First-principles data

| crystal | space group | case | method | result | observed |
|---|---|---|---|---|---|
| Cu$_2$ZnIn$_2$S$_5$ | Cm, monoclinic | (312) surface | r²SCAN+rVV10 | surface energy σ 0.7 J/m^2 | - |
| La$_3$NiWO$_6$S$_3$ | P6$_3$/m, hexagonal | - | r2SCAN | formation energy per atom -2.7 eV atom⁻¹ | - |
| Pm-3m SrTiO3(110) on Pnma SrIn2O4(001) | - | - | r²SCAN+rVV10 with HSE06 band edges | band offset VBM(film) − VBM(substrate) 0.0507 eV; band offset CBM(film) − CBM(substrate) -0.102 eV | - |
| ordered Cd$_{0.5}$Zn$_{0.5}$Te | P$\bar{4}$m2, tetragonal | - | r2SCAN | hole Fröhlich polaron binding energy 12 meV; large-polaron binding energy for electrons 6 meV | - |
| MgAg$_2$SiSe$_4$ | I$\bar{4}$2m, tetragonal | - | vdW-DF-cx | min. optical phonon freq. at Γ (imag. as negative) 18.53 1/cm | - |
| Mg3HgTe4 | P-43m | - | r²SCAN+rVV10 and r²SCAN | square of the largest thickness-shear coupling factor k 1.1 %; maximum e$_{31}$,f 0.14 C/m2; maximum energy harvesting figure of merit 0.2 GPa | - |
| Sr$_2$BiIn$_3$O$_8$ | R3m, rhombohedral | - | r2SCAN | square of the largest thickness-shear coupling factor k 8.6 %; maximum e$_{31}$,f 0.86 C/m2; maximum energy harvesting figure of merit 7.9 GPa | - |
| Mg$_2$TaPd$_8$ | C2/m, monoclinic | - | r2SCAN | ρ × λ (worst axis) 23.6 ×10⁻¹⁶ Ω m² | - |
| Pb2Ti3O8 | C2/m | Nb on Ti's site, site 4h at 0 0.26 0.5 | r²SCAN+rVV10 with HSE06 band edges | number of unpaired spins in charge state +1 0.00; number of unpaired spins in charge state 0 1 | - |
| tetragonal KBH$_4$ | - | Ba substitutional on K | r²SCAN with HSE06 band edges | zero-phonon line (ZPL) for hole capture at q = 0 6.18 eV; structural relaxation energy after a defect of charge 0 captures a hole 0.44 eV; avg. phonon energy (h⁺ capture at q = 0) 95 meV; HR factor S, lower limit (h⁺ capture, charge state 0) 4.6; classical activation barrier to radiationless hole capture at a centre of charge 0 18.80 eV; emission maximum assuming radiative hole capture by a center of charge 0 5.74 eV | - |
| Ni$_3$GaB$_2$ | C2/m, monoclinic | - | r2SCAN | K$_0$ 223 GPa | - |
| alpha-As$_2$Te$_3$ | C2/m, monoclinic | - | r²SCAN+rVV10 | pressure derivative of the highest mode frequency -1.4 cm-1/GPa; Grüneisen constant of the highest-frequency vibration -0.17; γ$_{min}$ for phonon modes with ω ≥ 50 cm-1 -0.2; bulk modulus B 24 GPa | bulk modulus = 24 GPa (powder, high-pressure X-ray diffraction) |
| V3MoO6 | R3 | - | GW (G₀W₀@HSE06) | computed smallest direct band-gap energy E$_g$,dir 2.12 eV; bandgap calculated with spin–orbit coupling (SOC) 2.04 eV; quasiparticle residue at the top of the valence band 0.75; Z$_{CBM}$ 0.73 | - |
| ordered In$_{0.25}$Ga$_{0.75}$N | Amm2, orthorhombic | +1% equibiaxial strain in (001) | PBEsol on HSE06 bands + spin-orbit coupling | isotropically averaged electron mobility μ$_e$ at room temperature 2411 cm²/Vs; mean electron mobility in the plane of strain at room temperature 2414 cm²/Vs; electron mobility perpendicular to the strained plane at room temperature 2406 cm²/Vs; Tr(μ$_h$)/3 at room temperature 100.2 cm²/Vs; mean μ$_p$ within the strained plane at room temperature 115.3 cm²/Vs; component of the hole mobility tensor normal to the strained plane at room temperature 70.01 cm²/Vs | - |
| SrPtRhO$_6$ | P312, trigonal | - | r2SCAN | conduction-band effective mass 16.00 m₀ | - |
| TaNi$_2$S$_3$ | P2$_1$/m, monoclinic | - | r²SCAN+rVV10 | formation energy per atom -0.7 eV atom⁻¹ | - |
| In$_x$Al$_{1-x}$N (x = 0.5) | P6$_3$mc, hexagonal | random-alloy phase | HSE06 | bandgap calculated with spin–orbit coupling (SOC) 2.46 eV; computed bowing parameter b of the energy gap 2.71 eV | In0.5Al0.5N (alloy, wurtzite, P63mc): optical gap = 2.56 eV (film, sputtered on sapphire, degenerate n-type 10^20-10^21 cm-3, Burstein-Moss shifted) |
| ordered CdS$_{0.125}$Se$_{0.25}$Te$_{0.625}$ | Pmm2, orthorhombic | - | HSE06 | computed largest energy gap near the Fermi level 1.195 eV; computed HOMO-LUMO energy gap ΔE$_{HL}$ 1.195 eV | - |
| LaPd$_6$Au$_6$ | Immm, orthorhombic | - | r2SCAN | ρ × λ (worst axis) 19.4 ×10⁻¹⁶ Ω m² | - |
| La3Au2Si3 | Cmcm | - | r2SCAN | ρ × λ (worst axis) 38.7 ×10⁻¹⁶ Ω m² | - |
| Rh(111) on CeO2(111) (fluorite structure) | - | - | r²SCAN+rVV10 | equilibrium interface separation d$_{eq}$ 2.05 Å | - |
| La$_{10}$Sn$_3$As$_3$ | P$\bar{6}$2m, hexagonal | - | r2SCAN | magnetic Curie temperature 14 K; mean-field transition temperature T$_{MF}$ 19 K; paramagnetic Curie temperature θ$_p$ 18 K; spin wave (SW) bandwidth W$_{SW}$ 92 meV | - |
| VCoRuAl | F-43m | - | r2SCAN | ε$_2$ at 3 eV excluding the intraband (Drude) term 27; ε$_2$ at 5 eV excluding the intraband (Drude) term 8.4 | - |
| MgRu3B4 | Cmcm | - | r2SCAN | formation energy per atom -0.3 eV atom⁻¹ | - |